Calculated properties

formula	symmetry	system	method	remark	phonon-limited resistivity at 300 K [μΩ cm]	measured
AlZrHfN3	I4mm	-	PBEsol	-	17.8	-
HfWN2	P-6m2	at the lattice parameters of WMoN2	PBEsol	-	21.1	-
RhLaP	I4_1md	-	PBEsol	-	81.9	-
Be2CuNi2Si	P-3m1	-	PBEsol	-	8.8	-
GaSr2Si3	P3m1	-	PBEsol	-	51.8	-
SnAuY	P6_3mc	-	r2SCAN	doubtful	49.5	-
Al2Ta3HfC2	P3m1	at the lattice parameters of HfZr3Al2C2	PBEsol	-	40.9	-
Mo (molybdenum)	-	+4.5% [110]/[001] shear strain	r2SCAN	-	5.4	unstrained Mo (bcc, Im-3m): resistivity 5 μΩ cm (298 K)
hcp Sc	P63/mmc	-	r2SCAN	-	57.9	resistivity 61 μΩ cm (hcp)
CuAl4	I4/mmm	-	PBEsol	-	4.7	-
NaCl-type gallium(II) telluride	-	-	PBEsol	-	12.9	-
Hf2ReIr	P4/mmm	-	PBEsol	-	10.7	-
Pt5Ca	P6/mmm	-	PBEsol	doubtful	16.2	-
Pd2MgNa	P4/mmm	-	r2SCAN	-	3.0	-
Ga3Pt2	P-3m1	-	PBEsol	-	15.5	-
AlMoC2	P-6m2	-	PBEsol	-	9.8	-
CrB-type yttrium monosilicide	Cmcm	-	r2SCAN	-	23.7	resistivity 51 μΩ cm (293 K)
Li2PdSb	F-43m	-	r2SCAN	-	14.2	-
ThB6 (thorium hexaboride)	Pm-3m	-	r2SCAN	-	6.7	-
AlWTiC	P-6m2	-	PBEsol	-	41.8	-
Pt (platinum)	-	-0.8% strain applied along the [110] axis	r2SCAN	-	10.4	unstrained Pt (face-centered cubic, Fm-3m): resistivity 10.6 μΩ cm
Nb2W3	R-3m	at the lattice parameters of W3Mo2	PBEsol	-	4.0	-
rocksalt scandium antimonide	-	at 6 GPa	r2SCAN	-	12.7	-
Al2Lu	Fd-3m	at the lattice parameters of YAl2	PBEsol	-	26.9	-
Pd (palladium)	-	at 4 GPa	r2SCAN	-	8.8	Pd (Fm-3m) at ambient pressure: resistivity 11 μΩ cm (bulk)
hcp elemental silver	P6_3/mmc	initial structure: hcp	PBEsol	-	2.0	Ag (Fm-3m): resistivity 1.59 μΩ cm (bulk)
TaYC2	R-3m	-	r2SCAN	-	36.9	-
RuO2	P42/mnm	-0.5% uniaxial strain along [110]	PBEsol	-	38.1	unstrained RuO2 (rutile, P42/mnm): resistivity 35.2 μΩ cm (300 K)
B1 hafnium mononitride	-	at 20 GPa	r2SCAN	-	11.5	HfN (Fm-3m) at ambient pressure: resistivity 33 μΩ cm (295 K, handbook value)
Hf2CP	R-3m	-	PBEsol	-	18.8	-
PdLi3H3	P4/mmm	-	r2SCAN	-	16.3	-
LaB6 (lanthanum hexaboride)	Pm-3m	at 10 GPa	PBEsol	-	5.4	LaB6 (CaB6 type, Pm-3m) at ambient pressure: resistivity 15 μΩ cm